Ag4O3 (I4_1/amd, #141)
functional: HSE06
average volume per atom: 16.4 Å^3/atom

Y3RhPt2GaSn2 (Amm2)
functional: r²SCAN
Rh–Ga nearest-neighbor distance: 2.65 Å
Rh–Sn nearest-neighbor distance: 2.73 Å
Pt–Ga nearest-neighbor distance: 2.82 Å
Y–Pt nearest-neighbor distance: 2.92 Å

ReGaSi (P4/nmm)
functional: r²SCAN
energy separation between the two highest valence bands: 0.06 eV

Li2SrOs2O7 (I4/mmm, #139)
functional: r2SCAN shifted to the HSE06 gap
real part of the refractive index at 589 nm with the electric field perpendicular to c: 3.69
refractive index n in the crystallographic c direction at λ = 589 nm: 2.72

RbPHS3 (C2/m, #12)
functional: r2SCAN shifted to the HSE06 gap
real part of the refractive index for E ∥ b at 589 nm: 2.06
principal refractive index at 589 nm (7° from a): 2.11
refractive index at 589 nm nearly normal to the ab plane: 2.27

Mn2Rh3Sb (P-3m1, #164)
functional: r²SCAN
single-crystal elastic constant C11: 311 GPa
single-crystal elastic constant C12: 132 GPa
single-crystal elastic constant C13: 118 GPa
single-crystal elastic constant C33: 321 GPa
single-crystal elastic constant C44: 69.4 GPa
single-crystal elastic constant C14: -27.2 GPa

NiCu3Al2 (Cmmm)
functional: r²SCAN
reflectance dip wavelength: 630 nm
dip reflectance: 46 %

Ti3Mo2Zn, (101) surface slab, approximately 9 Å thick, {310} in cubic notation
functional: HSE06
work function φ: 3.27 eV

MgAlC (R-3m, #166)
functional: r2SCAN+rVV10
CIELAB lightness L*: 59
a* coordinate in CIELAB color space: 7
b* (CIELAB color): 9
chroma (C*ab): 11

Y3FeAl3Sn2 (P-62m, #189), (10-10) slab, film 6.2 angstroms in thickness
functional: GGA-PBEsol
density of states N(E) averaged over approximately EF ± 0.2 eV: 0.885 states/eV per atom

CuZn2GaS4 (I-4)
functional: r²SCAN
average volume per atom: 19.1 Å^3/atom
experiment: CuZn2GaS4 (I-42m): volume 19.03 Å³/atom (299 K, diffraction)

SrSb2SnO6 (R3)
functional: r²SCAN
remark: doubtful
⟨ε∞⟩: 3.551
orientationally averaged refractive index in the long-wavelength limit: 1.885
birefringence Δn (ne − no): -0.048

La3AgGeS7 (P6_3, #173)
functional: r²SCAN
m* of holes parallel to the (001) plane: 1.3 m_e
mh* (∥ c): 4.7 m_e

SiSSe (Cmmm, #65), at 4 GPa
functional: rev-vdW-DF2
lowest optical phonon frequency at Γ (imaginary shown as negative): 57.70 cm⁻¹

GaRhF6 (R-3, #148), T = 600 K
functional: r²SCAN
frequency below which phonons contribute 50% of κL: 76 cm⁻¹
frequency below which phonons contribute 90% of κL: 180 cm⁻¹

Sr3MgSi2O8 (P-3m1, #164)
functional: r²SCAN
ratio of bulk to shear moduli (K/G): 1.59
longitudinal acoustic velocity: 6.81 km s⁻¹
transverse wave speed cT: 3.99 km s⁻¹
average elastic wave velocity vm: 4.42 km s⁻¹
TD: 564 K
κ_min: 1.5 W/m-K

FeUI6 (C2/m, #12)
functional: r2SCAN+U+rVV10
mean Bader charge on iron atoms: 1.03 e
mean Bader charge on uranium atoms: 1.95 e
mean Bader charge on iodine atoms: -0.50 e

Ag2CdSnS4 (Pc, #7), point defect N(S), 2a position (0.86, 0.18, 0.5), optimal growth conditions for forming this defect
functional: r2SCAN+rVV10 with HSE06 band edges
E_f(q = +1, EF = E_VBM): 4.42 eV
E_f(q = 0, EF = E_VBM): 3.60 eV
E_f(q = -1, EF = E_VBM): 4.46 eV

BaSiS3 (P21/c)
functional: r2SCAN+rVV10
incompressibility: 32 GPa

ordered ZrSiTe0.5S0.5 (P4mm, #99)
functional: r²SCAN
ε2 at 0.5 eV excluding the intraband (Drude) term: 65
ε2 at 0.75 eV excluding the intraband (Drude) term: 39
ε2 at 1 eV excluding the intraband (Drude) term: 18
ε2 at 1.25 eV excluding the intraband (Drude) term: 12
ε2 at 1.5 eV excluding the intraband (Drude) term: 12
ε2 at 2 eV excluding the intraband (Drude) term: 13

ordered Ta2.5Nb0.5Mo2 (P4/mmm, #123)
functional: r²SCAN
unscreened Drude plasma energy: 6.94 eV
minimum Drude plasma frequency over polarization directions: 5.91 eV
energy of the lowest plasmon mode: 14.70 eV
Q_LSP (−ε′/ε″) at 633 nm: 0.18
solar-weighted absorptance of an optically thick sample: 34 %
visible transmittance T_vis at a film thickness of 10 nm: 25 %

LaLuO3 (Pnma, #62)
functional: r²SCAN
electron density-of-states effective mass: 3.3 m_e
effective density of states in the conduction band at 300 K: 1.5e+20 cm^-3
energy distance from the lowest conduction band to the next: 0.12 eV
hole effective mass: 2.0 m_e
mh* (DOS): 3.0 m_e
Nv at 300 K: 1.3e+20 cm^-3

SrOsIrSe6 (P312, #149)
functional: HSE06
density of states N(E) averaged over approximately EF ± 0.2 eV: 0.329 states/eV per atom
GH: 37.65 GPa
aggregate Young's modulus Y (VRH): 98.45 GPa
elastic modulus C11: 155.9 GPa
elastic modulus C12: 84.31 GPa
elastic modulus C13: 57.08 GPa

NbNiIr2 (P4/mmm, #123)
functional: r²SCAN
reflectance dip wavelength: 410 nm
dip reflectance: 61 %